Simulation summary

Na₂CdSiSe₄ (I4̄2m) by N12 => compression modulus 28 GPa
Sc₂VO₅ (C2) by r2SCAN+U => compression modulus 183 GPa
CuHg₂GaTe₄ (I4̄2m) by LDA => compression modulus 53 GPa
LaAsS₃ (Pna2₁) by r2SCAN => compression modulus 47 GPa
NbNiP (Pnma) by r2SCAN => compression modulus 234 GPa
Pd₅Sn (Cmmm) by r2SCAN => compression modulus 172 GPa
Pr₆Dy₉H₄O₁₅F₁₁ (Cm) by r2SCAN => compression modulus 137 GPa
Mg2AgAl2 (C2/m) by r2SCAN => compression modulus 64 GPa
Sc₃MnB₇ (Cmcm) by r2SCAN => compression modulus 196 GPa
Fe₅Co₄ (I4/mmm) by r2SCAN => compression modulus 199 GPa
Y₂O₂Se (P6₃/mmc) by r2SCAN => compression modulus 119 GPa
MnNi2In3 (P4/mmm) by MACE-MPA-0 (machine-learned potential) => compression modulus 94 GPa
BaNiSn₂Ge (I4mm) by r2SCAN => compression modulus 67 GPa
La₂NiPdZn₄ (Amm2) by r2SCAN => compression modulus 76 GPa
Sc₄Ni₂PtCu (R3̄m) by r2SCAN => compression modulus 119 GPa
Mn₂Al₅ (P6₃/mmc) by r2SCAN => compression modulus 103 GPa
Ba4CaCu3O9 (Pm-3n) by r2SCAN => compression modulus 105 GPa
Y₅Rh₄In (P4/mmm) by r2SCAN => compression modulus 97 GPa
Ni₅Al₃ (Cmmm) by r2SCAN => compression modulus 188 GPa
FeCoPd6 (P4/mmm) by EAM (force field) => compression modulus 200 GPa
Ga₂Sb₂Se₃ (R3m) by r2SCAN+D4 => compression modulus 38 GPa
LaTaS4 (I41/amd) by r2SCAN+rVV10 => compression modulus 56 GPa
CoNi2In3 (P4/mmm) by SevenNet-0 (machine-learned potential) => compression modulus 133 GPa
MnSi₂O₅ (C2/c) by r2SCAN+U => compression modulus 159 GPa
ZrSbSe (Immm) by r2SCAN+rVV10 => compression modulus 86 GPa
CaZn2AlSn (F222) by PBEsol (remark: doubtful: it relaxed to a cell whose proportions differ from the given one's by over 8%) => compression modulus 63 GPa
Ti₄In₃Al (P4/mmm) by r2SCAN => compression modulus 102 GPa
ZnSnBi₂ (I4̄2d) by r2SCAN+rVV10 => compression modulus 42 GPa
PrCuAl₃ (I4mm) by r2SCAN => compression modulus 89 GPa
Pr₄Mn₂As₅ (P3̄m1) by r2SCAN => compression modulus 73 GPa
BaZnFeF₇ (P2₁/c) by r2SCAN+U => compression modulus 65 GPa
GdVO₄ (I4₁/amd) by PET-OMat, Reuss's bound at 300 K, on a structure that the potential relaxed and DFT didn't => compression modulus 114 GPa [experiment: bulk modulus = 114.6 GPa (powder, ultrasonic measurements)]